First-principles data

Sc$_{8}$Ni$_{2}$Ir [C2/m] was studied in r2SCAN (remark: metallic, and in good metals electrons carry most of the heat), where its bulk over shear modulus equals 2.52, its longitudinal sound speed equals 5.08 km/s, its transverse sound speed equals 2.59 km/s, its mean sound speed equals 2.90 km/s, its Debye temperature equals 320 K and its minimum lattice thermal conductivity equals 0.78 W/(m K).
Within r2SCAN, MnGaAl [Amm2] (remark: metallic, and in good metals electrons carry most of the heat) is found to have a bulk over shear modulus of 1.42, a longitudinal sound speed of 5.92 km/s, a transverse sound speed of 3.57 km/s, a mean sound speed of 3.95 km/s, a Debye temperature of 464 K and a minimum lattice thermal conductivity of 1.1 W/(m K).
Mg$_{8}$CuZn$_{4}$ [I4/m] was studied in r2SCAN (remark: metallic, and in good metals electrons carry most of the heat), where its bulk over shear modulus equals 2.38, its longitudinal sound speed equals 4.66 km/s, its transverse sound speed equals 2.42 km/s, its mean sound speed equals 2.71 km/s, its Debye temperature equals 304 K and its minimum lattice thermal conductivity equals 0.75 W/(m K).
ZrFeB$_{4}$ [Cmmm] was studied in r2SCAN (remark: metallic, and in good metals electrons carry most of the heat), where its bulk over shear modulus equals 1.10, its longitudinal sound speed equals 9.10 km/s, its transverse sound speed equals 5.83 km/s, its mean sound speed equals 6.40 km/s, its Debye temperature equals 923 K and its minimum lattice thermal conductivity equals 2.7 W/(m K).
Within r2SCAN, Zr$_{4}$Rh [I4/m] (remark: metallic, and in good metals electrons carry most of the heat) is found to have a bulk over shear modulus of 2.64, a longitudinal sound speed of 4.76 km/s, a transverse sound speed of 2.39 km/s, a mean sound speed of 2.68 km/s, a Debye temperature of 290 K and a minimum lattice thermal conductivity of 0.70 W/(m K).
Hf9Mo4Ni [P63/mmc] was studied in r2SCAN (remark: metallic, and in good metals electrons carry most of the heat), where its bulk over shear modulus equals 2.71, its longitudinal sound speed equals 4.23 km/s, its transverse sound speed equals 2.10 km/s, its mean sound speed equals 2.36 km/s, its Debye temperature equals 260 K and its minimum lattice thermal conductivity equals 0.65 W/(m K).
Experiment gives Pr2CuO4 (I4/mmm) a Debye temperature of 361 K (single crystal, calorimetric, small-mass calorimetry). Within r2SCAN, Pr2CuO4 [Cmce] is found to have a bulk over shear modulus of 2.17, a longitudinal sound speed of 5.60 km/s, a transverse sound speed of 2.99 km/s, a mean sound speed of 3.34 km/s, a Debye temperature of 420 K and a minimum lattice thermal conductivity of 1.1 W/(m K).
Within r2SCAN+rVV10, CaAl$_{2}$I$_{8}$ [C2/m] is found to have a bulk over shear modulus of 1.93, a longitudinal sound speed of 1.93 km/s, a transverse sound speed of 1.07 km/s, a mean sound speed of 1.19 km/s, a Debye temperature of 102 K and a minimum lattice thermal conductivity of 0.19 W/(m K).
SmCu2Ge2 [I4/mmm, no. 139] was studied in r2SCAN (remark: metallic, and in good metals electrons carry most of the heat), where its bulk over shear modulus equals 1.77, its longitudinal sound speed equals 4.84 km/s, its transverse sound speed equals 2.75 km/s, its mean sound speed equals 3.06 km/s, its Debye temperature equals 353 K and its minimum lattice thermal conductivity equals 0.87 W/(m K).
Within r2SCAN+U, Ba$_{3}$FeRhO$_{6}$ [R$\bar{3}$c] is found to have a bulk over shear modulus of 2.22, a longitudinal sound speed of 5.28 km/s, a transverse sound speed of 2.80 km/s, a mean sound speed of 3.13 km/s, a Debye temperature of 378 K and a minimum lattice thermal conductivity of 0.99 W/(m K).
Cu5Zn2Al2 [C2/m] was studied in r2SCAN (remark: metallic, and in good metals electrons carry most of the heat), where its bulk over shear modulus equals 3.33, its longitudinal sound speed equals 5.10 km/s, its transverse sound speed equals 2.36 km/s, its mean sound speed equals 2.66 km/s, its Debye temperature equals 341 K and its minimum lattice thermal conductivity equals 1.0 W/(m K).
α-Mn2V2O7 [P-1] was studied in r2SCAN+U, where its bulk over shear modulus equals 2.49, its longitudinal sound speed equals 5.85 km/s, its transverse sound speed equals 2.99 km/s, its mean sound speed equals 3.35 km/s, its Debye temperature equals 427 K and its minimum lattice thermal conductivity equals 1.2 W/(m K).
TiCu$_{2}$Au [Fm$\bar{3}$m] was studied in r2SCAN (remark: metallic, and in good metals electrons carry most of the heat), where its bulk over shear modulus equals 3.25, its longitudinal sound speed equals 4.64 km/s, its transverse sound speed equals 2.17 km/s, its mean sound speed equals 2.44 km/s, its Debye temperature equals 302 K and its minimum lattice thermal conductivity equals 0.86 W/(m K).
Y$_{6}$As$_{2}$PS$_{3}$ [C2/m] was studied in r2SCAN (remark: metallic, and in good metals electrons carry most of the heat), where its bulk over shear modulus equals 1.49, its longitudinal sound speed equals 5.84 km/s, its transverse sound speed equals 3.48 km/s, its mean sound speed equals 3.85 km/s, its Debye temperature equals 405 K and its minimum lattice thermal conductivity equals 0.89 W/(m K).
Ca3Be6(B3O10)(BO3)2F [P63/m] was studied in r2SCAN, where its bulk over shear modulus equals 1.70, its longitudinal sound speed equals 9.41 km/s, its transverse sound speed equals 5.40 km/s, its mean sound speed equals 6.00 km/s, its Debye temperature equals 869 K and its minimum lattice thermal conductivity equals 2.7 W/(m K).
Within r2SCAN, Sc$_{3}$ZrSn$_{2}$N$_{2}$ [P3m1] (remark: metallic, and in good metals electrons carry most of the heat) is found to have a bulk over shear modulus of 1.58, a longitudinal sound speed of 6.14 km/s, a transverse sound speed of 3.60 km/s, a mean sound speed of 3.99 km/s, a Debye temperature of 462 K and a minimum lattice thermal conductivity of 1.1 W/(m K).
BaSrAgZn [Amm2] was studied in r2SCAN (remark: metallic, and in good metals electrons carry most of the heat), where its bulk over shear modulus equals 2.83, its longitudinal sound speed equals 2.64 km/s, its transverse sound speed equals 1.29 km/s, its mean sound speed equals 1.45 km/s, its Debye temperature equals 133 K and its minimum lattice thermal conductivity equals 0.28 W/(m K).
Within r2SCAN, MnPd4Zn3 [Pmmm] (remark: metallic, and in good metals electrons carry most of the heat) is found to have a bulk over shear modulus of 2.67, a longitudinal sound speed of 4.84 km/s, a transverse sound speed of 2.42 km/s, a mean sound speed of 2.71 km/s, a Debye temperature of 334 K and a minimum lattice thermal conductivity of 0.92 W/(m K).
ZrCu2Al2 [P4/nmm] was studied in r2SCAN (remark: metallic, and in good metals electrons carry most of the heat), where its bulk over shear modulus equals 2.57, its longitudinal sound speed equals 5.78 km/s, its transverse sound speed equals 2.92 km/s, its mean sound speed equals 3.28 km/s, its Debye temperature equals 391 K and its minimum lattice thermal conductivity equals 1.0 W/(m K).
Ca$_{3}$RuO$_{6}$ [R$\bar{3}$] was studied in r2SCAN (remark: metallic, and in good metals electrons carry most of the heat), where its bulk over shear modulus equals 2.57, its longitudinal sound speed equals 6.73 km/s, its transverse sound speed equals 3.40 km/s, its mean sound speed equals 3.82 km/s, its Debye temperature equals 475 K and its minimum lattice thermal conductivity equals 1.3 W/(m K).
Within r2SCAN, MgNiPdAl [F$\bar{4}$3m] (remark: metallic, and in good metals electrons carry most of the heat) is found to have a bulk over shear modulus of 2.83, a longitudinal sound speed of 5.52 km/s, a transverse sound speed of 2.71 km/s, a mean sound speed of 3.04 km/s, a Debye temperature of 378 K and a minimum lattice thermal conductivity of 1.1 W/(m K).
Within r2SCAN, SrLa$_{2}$Zn$_{9}$ [R$\bar{3}$m] (remark: metallic, and in good metals electrons carry most of the heat) is found to have a bulk over shear modulus of 3.26, a longitudinal sound speed of 3.60 km/s, a transverse sound speed of 1.68 km/s, a mean sound speed of 1.89 km/s, a Debye temperature of 208 K and a minimum lattice thermal conductivity of 0.53 W/(m K).
Within r2SCAN, Ta$_{4}$CoP [I422] (remark: metallic, and in good metals electrons carry most of the heat) is found to have a bulk over shear modulus of 1.73, a longitudinal sound speed of 5.45 km/s, a transverse sound speed of 3.12 km/s, a mean sound speed of 3.47 km/s, a Debye temperature of 415 K and a minimum lattice thermal conductivity of 1.1 W/(m K).
Hf$_{4}$Fe$_{3}$Cu [P4/mmm] was studied in r2SCAN (remark: metallic, and in good metals electrons carry most of the heat), where its bulk over shear modulus equals 2.14, its longitudinal sound speed equals 4.34 km/s, its transverse sound speed equals 2.33 km/s, its mean sound speed equals 2.60 km/s, its Debye temperature equals 308 K and its minimum lattice thermal conductivity equals 0.79 W/(m K).
SnGe2Si [I-42d] was studied in r2SCAN, where its bulk over shear modulus equals 1.40, its longitudinal sound speed equals 5.20 km/s, its transverse sound speed equals 3.15 km/s, its mean sound speed equals 3.48 km/s, its Debye temperature equals 356 K and its minimum lattice thermal conductivity equals 0.76 W/(m K).
Within r2SCAN, Sc$_{2}$SnS [R3m] (remark: metallic, and in good metals electrons carry most of the heat) is found to have a bulk over shear modulus of 1.75, a longitudinal sound speed of 5.61 km/s, a transverse sound speed of 3.19 km/s, a mean sound speed of 3.55 km/s, a Debye temperature of 385 K and a minimum lattice thermal conductivity of 0.88 W/(m K).
Within r2SCAN+rVV10, Cu3ZrTe4 [P-43m] (remark: metallic, and in good metals electrons carry most of the heat) is found to have a bulk over shear modulus of 2.16, a longitudinal sound speed of 3.06 km/s, a transverse sound speed of 1.64 km/s, a mean sound speed of 1.83 km/s, a Debye temperature of 183 K and a minimum lattice thermal conductivity of 0.40 W/(m K).
BiIn$_{2}$SbTe$_{4}$ [P2/m] was studied in r2SCAN+rVV10, where its bulk over shear modulus equals 1.55, its longitudinal sound speed equals 3.22 km/s, its transverse sound speed equals 1.89 km/s, its mean sound speed equals 2.10 km/s, its Debye temperature equals 197 K and its minimum lattice thermal conductivity equals 0.39 W/(m K).
Within r2SCAN+rVV10, Ag$_{2}$SbTe$_{2}$ [P$\bar{1}$] is found to have a bulk over shear modulus of 2.52, a longitudinal sound speed of 2.69 km/s, a transverse sound speed of 1.37 km/s, a mean sound speed of 1.53 km/s, a Debye temperature of 150 K and a minimum lattice thermal conductivity of 0.33 W/(m K).
MgTiCo2 [Fm-3m, no. 225] was studied in r2SCAN (remark: metallic, and in good metals electrons carry most of the heat), where its bulk over shear modulus equals 1.52, its longitudinal sound speed equals 6.00 km/s, its transverse sound speed equals 3.55 km/s, its mean sound speed equals 3.93 km/s, its Debye temperature equals 495 K and its minimum lattice thermal conductivity equals 1.3 W/(m K).
Within r2SCAN+rVV10, Sr$_{3}$AsBrCl$_{2}$ [P4/mmm] is found to have a bulk over shear modulus of 1.56, a longitudinal sound speed of 4.31 km/s, a transverse sound speed of 2.54 km/s, a mean sound speed of 2.81 km/s, a Debye temperature of 262 K and a minimum lattice thermal conductivity of 0.51 W/(m K).
As measured, Sr (Fm-3m) has a transverse speed of sound of 1520 m/s and a Debye temperature of 148 K (calorimetric, low temperature). As measured, Sr (α (Cu type, fcc), Fm-3m) has a longitudinal speed of sound of 2780 m/s. Within r2SCAN, Sr [Im-3m] (remark: metallic, and in good metals electrons carry most of the heat) is found to have a bulk over shear modulus of 2.65, a longitudinal sound speed of 2.63 km/s, a transverse sound speed of 1.31 km/s, a mean sound speed of 1.47 km/s, a Debye temperature of 115 K and a minimum lattice thermal conductivity of 0.20 W/(m K).